DFT results

| Formula | Space group | Case | Theory | Remark | Result | measured |
|---|---|---|---|---|---|---|
| tetragonal BaRuP | P4/nmm | - | r2SCAN+rVV10 | - | energy above the convex hull 0.0 meV atom⁻¹; cohesion energy 5.13 eV/atom; DOS at E_F 0.59 per eV per atom; bare Sommerfeld coefficient 4.20 mJ/(mol K²); density 5.54 g/cm3 | - |
| cubic V₆GeAs | Pm3̄ | - | r²SCAN | - | energy above the convex hull 0.0 meV atom⁻¹; cohesion energy 4.81 eV/atom; DOS at E_F 0.98 per eV per atom; bare Sommerfeld coefficient 18.56 mJ/(mol K²); density 7.15 g/cm3 | - |
| cubic WIrTiAl | F4̄3m | - | PBEsol+DMFT | - | γ 16.228 mJ/(mol K²) | - |
| rhombohedral Ga₂NAs | R3m | - | r²SCAN | - | S(298.15 K) 104.44 J/(mol K) | - |
| BaCuMgF7 | P21/c | - | r²SCAN | - | isochoric molar heat capacity at 50 K 37 J/(mol K); isochoric molar heat capacity at 100 K 98 J/(mol K); isochoric molar heat capacity at 200 K 176 J/(mol K); isochoric molar heat capacity at 298 K 210 J/(mol K); isochoric molar heat capacity at 600 K 238 J/(mol K); isochoric molar heat capacity at 1000 K 245 J/(mol K) | - |
| La2AgSn | P21/m | - | r²SCAN | - | energy above the convex hull 49 meV atom⁻¹; cohesion energy 4.11 eV/atom; DOS at E_F 0.48 per eV per atom; bare Sommerfeld coefficient 4.56 mJ/(mol K²); density 6.77 g/cm3; DFT+SOC formation energy -0.617 eV/atom | - |
| tetragonal Ti₄AlBi₂ | I4/mcm | - | r²SCAN | - | energy above the convex hull 0.0 meV atom⁻¹; cohesion energy 4.17 eV/atom; DOS at E_F 0.52 per eV per atom; bare Sommerfeld coefficient 8.54 mJ/(mol K²); density 7.40 g/cm3; DFT+SOC formation energy -0.304 eV/atom | - |
| rhombohedral CaThGe₃O₉ | R3̄ | - | r2SCAN, harmonic | - | band-edge frequency ratio f_upper/f_lower of the first phononic bandgap calculated with r2SCAN (1 if no gap exists) 1; zero-point vibrational energy (ZPVE) from the r2SCAN meta-GGA 71.5 meV atom⁻¹; S_vib(298 K, r2SCAN) 248 J/(mol K) | - |
| Heusler VCo₂Ga | - | - | PBEsol+DMFT | - | γ 37.308 mJ/(mol K²) | - |
| orthorhombic Li₂NbO₃ | Immm | - | PBEsol+DMFT | - | γ 3.798 mJ/(mol K²) | - |
| tetragonal Zr₂VMnGe₂ | P4̄m2 | - | PBEsol+DMFT | - | γ 32.304 mJ/(mol K²) | - |
| AuSb2 | Pa-3 | - | r²SCAN | - | energy above the convex hull 0.0 meV atom⁻¹; cohesion energy 2.90 eV/atom; DOS at E_F 0.42 per eV per atom; bare Sommerfeld coefficient 3.00 mJ/(mol K²); density 9.58 g/cm3; DFT+SOC formation energy -0.072 eV/atom | density 9.91 g/cm³ (aurostibite, calculated from X-ray cell), formation enthalpy -19.5 kJ/mol (298 K) |
| rock-salt CdO | - | - | GGA-PBEsol | - | mean linear expansion coefficient α at 300 K 12.71 ppm/°C; mean Gruneisen parameter ⟨γ⟩ (300 K) 1.939; C_P(T = 300 K) 45.84 J/(mol K); S(298.15 K) 57.74 J/(mol K) | linear thermal expansion coefficient 14.33 10⁻⁶/K (305 to 1005 K), heat capacity 43.43 J/(mol K) (B1, 298 K), standard entropy 54.8 J/(mol K) (298.15 K, evaluated compilation) |
| rhombohedral GaVF₆ | R3̄ | - | r2SCAN+U | - | isochoric molar heat capacity at 50 K 21.6 J/(mol K); isochoric molar heat capacity at 100 K 69.6 J/(mol K); isochoric molar heat capacity at 200 K 133.6 J/(mol K); isochoric molar heat capacity at 298 K 162.4 J/(mol K); isochoric molar heat capacity at 600 K 188.8 J/(mol K); isochoric molar heat capacity at 1000 K 195.2 J/(mol K) | - |
| rhombohedral MnPSe₃ | R3̄ | - | r2SCAN+rVV10 | - | vibrational entropy at 50 K 22.5 J/(mol K); vibrational entropy at 100 K 64.5 J/(mol K); vibrational entropy at 200 K 128.5 J/(mol K); vibrational entropy at 298 K 172.5 J/(mol K); vibrational entropy at 600 K 255.5 J/(mol K); vibrational entropy at 1000 K 318.0 J/(mol K) | - |
| orthorhombic VWIrPt | Pmmm | - | r²SCAN | - | energy above the convex hull 61 meV atom⁻¹; cohesion energy 6.79 eV/atom; DOS at E_F 0.49 per eV per atom; bare Sommerfeld coefficient 4.64 mJ/(mol K²); density 17.91 g/cm3; DFT+SOC formation energy -0.423 eV/atom | - |
| tetragonal TiCrN | P4/nmm | (1 0 0)-oriented surface, 7.3 Å film | PBEsol+DMFT | - | γ 17.301 mJ/(mol K²) | - |
| rhombohedral SnBiAs₂ | R3̄m | - | r2SCAN+rVV10 | - | energy above the convex hull 41 meV atom⁻¹; cohesion energy 3.06 eV/atom; DOS at E_F 0.43 per eV per atom; bare Sommerfeld coefficient 4.00 mJ/(mol K²); density 7.95 g/cm3; DFT+SOC formation energy 0.005 eV/atom | - |
| tetragonal YRh₃P | I4mm | - | r²SCAN | - | energy above the convex hull 15 meV atom⁻¹; cohesion energy 5.75 eV/atom; DOS at E_F 0.42 per eV per atom; bare Sommerfeld coefficient 4.95 mJ/(mol K²); density 8.71 g/cm3 | - |
| tetragonal RuPtGa₂ | P4/mmm | - | r²SCAN | - | energy above the convex hull 49 meV atom⁻¹; cohesion energy 4.92 eV/atom; DOS at E_F 0.24 per eV per atom; bare Sommerfeld coefficient 2.24 mJ/(mol K²); density 12.89 g/cm3; DFT+SOC formation energy -0.483 eV/atom | - |
| SrPd2Ag2Al | Cmmm | - | r²SCAN | - | energy above the convex hull 84 meV atom⁻¹; cohesion energy 3.70 eV/atom; DOS at E_F 0.41 per eV per atom; bare Sommerfeld coefficient 5.76 mJ/(mol K²); density 7.73 g/cm3 | - |
| tetragonal NbFePd₁₄ | P4/mmm | - | r²SCAN | - | energy above the convex hull 37 meV atom⁻¹; cohesion energy 4.46 eV/atom; DOS at E_F 0.86 per eV per atom; bare Sommerfeld coefficient 32.5 mJ/(mol K²); density 11.41 g/cm3 | - |
| Ag2CdSiTe3S | Cm | - | r2SCAN+rVV10 | - | vibrational entropy at 50 K 76.8 J/(mol K); vibrational entropy at 100 K 158.4 J/(mol K); vibrational entropy at 200 K 270.4 J/(mol K); vibrational entropy at 298 K 343.2 J/(mol K); vibrational entropy at 600 K 478.4 J/(mol K); vibrational entropy at 1000 K 579.2 J/(mol K) | - |
| monoclinic Co₂Pt₃ | C2/m | on the lattice of Co2Ni3 | PBEsol+DMFT | - | γ 27.565 mJ/(mol K²) | - |
| rhombohedral YRh₂PdGa₄ | R3̄m | - | r²SCAN | - | energy above the convex hull 98 meV atom⁻¹; cohesion energy 4.51 eV/atom; DOS at E_F 0.43 per eV per atom; bare Sommerfeld coefficient 8.00 mJ/(mol K²); density 8.53 g/cm3 | - |
| tetragonal LiPaAsO | P4/nmm | - | r²SCAN | - | energy above the convex hull 0.0 meV atom⁻¹; cohesion energy 5.50 eV/atom; DOS at E_F 0.30 per eV per atom; bare Sommerfeld coefficient 2.84 mJ/(mol K²); density 8.18 g/cm3; DFT+SOC formation energy -2.096 eV/atom | - |
| double perovskite LiLa₂SbO₆ | - | - | r²SCAN | - | vibrational entropy at 50 K 17 J/(mol K); vibrational entropy at 100 K 58 J/(mol K); vibrational entropy at 200 K 144 J/(mol K); vibrational entropy at 298 K 216 J/(mol K); vibrational entropy at 600 K 370 J/(mol K); vibrational entropy at 1000 K 492 J/(mol K) | - |
| monoclinic RbAuBr₃ | C2/m | - | r2SCAN+rVV10 | - | vibrational entropy at 50 K 68.0 J/(mol K); vibrational entropy at 100 K 133.0 J/(mol K); vibrational entropy at 200 K 211.5 J/(mol K); vibrational entropy at 298 K 259.5 J/(mol K); vibrational entropy at 600 K 345.5 J/(mol K); vibrational entropy at 1000 K 409.0 J/(mol K) | - |
| orthorhombic Sc₅Ga₂O₂ | Imma | - | r2SCAN, harmonic | - | band-edge frequency ratio f_upper/f_lower of the first phononic bandgap calculated with r2SCAN (1 if no gap exists) 1.13; zero-point vibrational energy (ZPVE) from the r2SCAN meta-GGA 44.2 meV atom⁻¹; S_vib(298 K, r2SCAN) 245.7 J/(mol K) | - |
| Ni7Cu2 | P-62m | (10-10) surface, 11.7 Å film | PBEsol+DMFT | - | γ 202.14 mJ/(mol K²) | - |
| monoclinic La₂Al₂Si₃ | C2/m | - | r2SCAN, quasi-harmonic to first order, at constant pressure, with the electrons' part, if any | - | C_p(300 K) from r2SCAN 163.1 J/(mol K) | - |
| Zr₀.₆₃Hf₀.₃₇O₂ glass | - | - | r2SCAN+rVV10 | a learned potential made the glass | phonon entropy S_ph (T = 300 K) 2.33 k_B per atom; E_ZPE 67.9 meV atom⁻¹ | - |